## Tm2AlSi2 [Immm, #71]
DFT (r2SCAN) results
ρ(300 K): 24.0 μΩ cm

## ZrTaN [P4/nmm, #129]
PBEsol + spin-orbit coupling results
ρ(300 K): 21.0 μΩ cm

## Ta3Au [Cmmm, #65]
DFT (r2SCAN) results
ρ(300 K): 21.9 μΩ cm

## tetragonal Pt2Si
PBEsol + spin-orbit coupling results
ρ(300 K): 5.3 μΩ cm
measured: Pt2Si (I4/mmm): resistivity 35.2 μΩ cm (film, 295 K, four-point probe)

## Ti2WSi6 [C222, #21]
DFT (r2SCAN) results
ρ(300 K): 16.4 μΩ cm

## Pt7Zn [Fm-3m, #225]
DFT-PBEsol results
ρ(300 K): 8.8 μΩ cm

## TaAuPtPd [I-4m2]
DFT (r2SCAN) results
ρ(300 K): 45.5 μΩ cm

## TiPtPdZn [I-4m2, #119], at the lattice parameters of ScPtPdZn
DFT (r2SCAN) results
ρ(300 K): 64.4 μΩ cm

## α-Ti3AlC2
DFT (r2SCAN) results
ρ(300 K): 16.9 μΩ cm
measured: resistivity 38.7 μΩ cm (312 MAX phase, 300 K)

## ZrMnP [Pnma, #62]
DFT-PBEsol results
ρ(300 K): 86.0 μΩ cm

## HfTi2O [Cmmm, #65]
PBEsol + spin-orbit coupling results
ρ(300 K): 23.0 μΩ cm

## BaPd2Al3 [P6/mmm], on the lattice of BaCu2Al3
DFT (r2SCAN) results
ρ(300 K): 33.6 μΩ cm

## VFe2Ni [P4/mmm, #123]
DFT-PBEsol results
ρ(300 K): 18.0 μΩ cm

## Sm3Ga [Pm-3m, #221]
DFT (r2SCAN) results
ρ(300 K): 100.0 μΩ cm

## ZrNbMo2N4 [Pmm2]
DFT-PBEsol results
ρ(300 K): 33.4 μΩ cm

## InAuNiSn [P3m1, #156]
DFT (r2SCAN) results
ρ(300 K): 8.9 μΩ cm

## BaCaMg17 [R3m, #160]
DFT (r2SCAN) results
ρ(300 K): 26.0 μΩ cm

## A15 Ta3Sn
DFT (r2SCAN) results
ρ(300 K): 150.0 μΩ cm

## TaWCN [Pmm2, #25]
DFT (r2SCAN) results
ρ(300 K): 23.1 μΩ cm

## CaIn [I4/mmm, #139]
DFT (r2SCAN) results
ρ(300 K): 25.0 μΩ cm